Calculated properties

When WRu2In (Fm-3m) is calculated with PBE, the D(E) averaged from about 0.2 eV below to about 0.2 eV above E<sub>F</sub> is 1.243 states/eV per atom and the mean Fermi velocity ⟨v<sub>F</sub>⟩ is 2.048 10⁵ m/s.
When AlTiC<sub>2</sub> (R-3m) is calculated with PBE, the D(E) averaged from about 0.2 eV below to about 0.2 eV above E<sub>F</sub> is 0.452 states/eV per atom and the mean Fermi velocity ⟨v<sub>F</sub>⟩ is 4.614 10⁵ m/s.
We ran PBEsol on hcp Li (P6<sub>3</sub>/mmc) (-3% uniaxial strain along [0001]) and found that its D(E) averaged from about 0.2 eV below to about 0.2 eV above E<sub>F</sub> is 0.485 states/eV per atom, its mean Fermi velocity ⟨v<sub>F</sub>⟩ is 7.599 10⁵ m/s, its direction-averaged Drude plasma frequency is 6.500 eV, its intraband plasma frequency ω<sub>p</sub> (E ∥ ab) is 6.373 eV, its unscreened plasma frequency along c is 6.746 eV and its ⟨ρλ⟩ (orientational average) is 9.661 10⁻¹⁶ Ω m². When unstrained Li (Im-3m) is measured, the plasma energy is 6.4 eV (by fitting optical data) and the plasma energy is 6.4 eV (Drude fit to optical data).
When NbRu2Al (Fm-3m) is calculated with PBEsol, the D(E) averaged from about 0.2 eV below to about 0.2 eV above E<sub>F</sub> is 0.081 states/eV per atom, the Hill shear modulus is 126.2 GPa, the E<sub>Hill</sub> is 324.2 GPa, the elastic constant C<sub>11</sub> is 432.7 GPa, the elastic constant C<sub>12</sub> is 160.4 GPa and the elastic constant C<sub>44</sub> is 119.9 GPa.
We ran PBEsol on NiI (Fm-3m) and found that its D(E) averaged from about 0.2 eV below to about 0.2 eV above E<sub>F</sub> is 0.723 states/eV per atom, its mean Fermi velocity ⟨v<sub>F</sub>⟩ is 6.184 10⁵ m/s, its direction-averaged Drude plasma frequency is 6.199 eV and its ⟨ρλ⟩ (orientational average) is 8.032 10⁻¹⁶ Ω m².
When GaSb (P4/mmm) is calculated with PBEsol, the D(E) averaged from about 0.2 eV below to about 0.2 eV above E<sub>F</sub> is 0.414 states/eV per atom.
When C15 SrRh<sub>2</sub> is calculated with MS2, the D(E) averaged from about 0.2 eV below to about 0.2 eV above E<sub>F</sub> is 0.979 states/eV per atom.
We ran LDA on Li5Zn2 (R-3m) and found that its D(E) averaged from about 0.2 eV below to about 0.2 eV above E<sub>F</sub> is 0.425 states/eV per atom.
We ran PBEsol on B2 YZn (Pm-3m) and found that its D(E) averaged from about 0.2 eV below to about 0.2 eV above E<sub>F</sub> is 1.160 states/eV per atom, its mean Fermi velocity ⟨v<sub>F</sub>⟩ is 2.861 10⁵ m/s, its Hill shear modulus is 34.41 GPa, its E<sub>Hill</sub> is 87.91 GPa, its elastic constant C<sub>11</sub> is 94.87 GPa and its elastic constant C<sub>12</sub> is 51.28 GPa. As measured, it has a C11 of 94 GPa and a C12 of 46.5 GPa (single crystal, single-crystal measurement).
We ran PW91 on TiAlRu<sub>2</sub> (P4/mmm) and found that its D(E) averaged from about 0.2 eV below to about 0.2 eV above E<sub>F</sub> is 0.624 states/eV per atom and its mean Fermi velocity ⟨v<sub>F</sub>⟩ is 3.846 10⁵ m/s.
We ran r2SCAN+SOC on MoTaC<sub>2</sub> (R3m) and found that its D(E) averaged from about 0.2 eV below to about 0.2 eV above E<sub>F</sub> is 0.603 states/eV per atom and its mean Fermi velocity ⟨v<sub>F</sub>⟩ is 3.817 10⁵ m/s.
We ran rVV10 on Li2CuPb (F-43m) and found that its D(E) averaged from about 0.2 eV below to about 0.2 eV above E<sub>F</sub> is 0.274 states/eV per atom and its mean Fermi velocity ⟨v<sub>F</sub>⟩ is 9.748 10⁵ m/s.